Lu<sub>3</sub>Au<sub>3</sub>Sb<sub>4</sub> (I-43d), pH: 7; a Pourbaix diagram (r²SCAN, with tabulated energies of ions and oxides); ΔG<sub>pbx</sub> (pH 7, 0 V): 1.05 eV/atom; dissolved plus gaseous atom fraction on an O- and H-free basis (pH = 7, E = 0 V): 30 %; PBR based on oxygen-containing solid products (pH 7, 0 V): 0.0
LiYP4O12 (C2/c); DFT (r2SCAN); m<sub>e</sub>* at 15° from the (100) plane normal: 0.53 m₀; electron mass parallel to the b-axis: 0.54 m₀; m<sub>e</sub>* at 15° from c: 0.59 m₀
HfPd<sub>5</sub>Al (P4/mmm); DFT (r2SCAN); real permittivity ε′ at 633 nm: 23; imaginary part of the dielectric function at 633 nm: 29
Cd<sub>3</sub>Zn<sub>2</sub>S<sub>2</sub>Te<sub>3</sub> (11-20) surface (R3m), 8.5-Å-thick slab; PET-MAD-S 1.6+D3(BJ) (machine-learned potential); γ<sub>surf</sub>: 0.32 J/m²
h-boron nitride, absolute temperature 300 K; r²SCAN+rVV10; median mean free path of heat-carrying phonons: 98 nm; median heat-carrier speed: 11 km s⁻¹; median lifetime of heat-carrying phonons: 7.5 ps
C<sub>4</sub>H<sub>12</sub>B<sub>10</sub>O<sub>4</sub> (P-1); r²SCAN+rVV10; shortest H–O distance: 1.01 Å; shortest H–B distance: 1.18 Å; shortest C–O distance: 1.22 Å; closest C–C contact distance: 1.51 Å
Cu2HgSnTe2S2 (Fmm2), electrons; HSE06 + spin-orbit coupling; highest power factor normalised by the relaxation time at room temperature with a Seebeck coefficient of magnitude no less than 100 microvolts per K: 2.5 ×10¹⁰ W/(m K² s)
Rb<sub>2</sub>KAgF<sub>5</sub> (C2/m); hybrid DFT (HSE06); theoretical minimum direct band gap: 1.95 eV
Zr2FeSi2 (C2/m); DFT (r2SCAN); calculated density: 6.00 g/cm3; energy relative to competing phases: 12 meV atom⁻¹; crystal binding energy relative to isolated atoms: 5.88 eV/atom; electronic density of states at the Fermi level N(E<sub>F</sub>): 0.45 per eV per atom
FrSn5Cl11 (C2/m); r²SCAN+rVV10; energy above the convex hull: 61 meV atom⁻¹; calculated density: 3.95 g/cm3; formation energy E<sub>f</sub> calculated with spin–orbit coupling (SOC): -1.292 eV/atom
CrFeAs (P-62m); DFT (r2SCAN); absorption cross section per unit volume of a small sphere in water from 400 to 700 nm: 13 μm²/μm³; absorption cross section per unit volume of a small sphere in water from 700 to 1350 nm: 4.8 μm²/μm³
yavapaiite-type BaGe(PO<sub>4</sub>)<sub>2</sub> (C2/m); DFT (r2SCAN); elastic modulus c<sub>11</sub>: 125 GPa; elastic modulus c<sub>12</sub>: 68.3 GPa; elastic modulus c<sub>13</sub>: 26.2 GPa; elastic modulus c<sub>22</sub>: 270 GPa; elastic modulus c<sub>23</sub>: 55.5 GPa; elastic modulus c<sub>33</sub>: 141 GPa
LiUO<sub>2</sub>(BO<sub>3</sub>) (P2<sub>1</sub>/c), absolute temperature 600 K; DFT (r2SCAN); κ<sub>L</sub>,a: 1.1 W/(m·K); κ<sub>ph</sub> ∥ b: 1.6 W/(m·K); lattice part of the thermal conductivity along c: 2.3 W/(m·K)
BaPd(IO<sub>3</sub>)<sub>4</sub> (P1), structure relaxed at the r²SCAN level; r²SCAN with independent particles and HSE06's gap, where absorption reaches 1 per μm (remark: by direct transitions alone, 0.09 eV above the indirect gap); theoretical optical band gap energy: 3.95 eV; vs measured: band gap = 1.97 eV (UV-vis diffuse reflectance)
Tl<sub>3</sub>AsO<sub>4</sub> (thallium(I) arsenate) (P6<sub>3</sub>); DFT (LDA) (remark: doubtful: it includes the strain energy of another functional's geometry); E<sub>f</sub>: -1.11 eV/atom
SrSnTeO6 (P312), Te vacancy; DD-RSH-CAM; (-/2-) level relative to the valence band maximum: 4.51 eV; (-/2-) level's depth below the conduction band minimum: 2.13 eV; (2-/3-) level relative to the valence band maximum: 5.16 eV; (2-/3-) level's depth below the conduction band minimum: 1.48 eV; (3-/6-) level relative to the valence band maximum: 6.43 eV; (3-/6-) level's depth below the conduction band minimum: 0.21 eV